DFT results

formula; symmetry; functional; result; expt.
Sr4P2Te; No. 227; r2SCAN + spin-orbit coupling; electronic band gap at the r2SCAN+SOC level 1.74 eV; -
RhCuRb2F6; No. 225; r²SCAN; "E_above_hull 39 meV/atom; atomisation energy per atom 3.89 eV atom⁻¹; mass density 5.23 g/cm^3"; -
CdCeCsSe3; No. 63; BLYP; average volume per atom 38 A^3/atom; volume = 32.91 Å³/atom (153 K, diffraction)
Y2LaCaS4; No. 10; r²SCAN; "Ca 3d PDOS at E_F (states/eV/Ca atom) 0.25; La 5d PDOS at E_F (states/eV/La atom) 0.76; La 4f PDOS at E_F (states/eV/La atom) 0.21; Y 4d PDOS at E_F (states/eV/Y atom) 0.78; S 3p PDOS at E_F (states/eV/S atom) 0.062"; -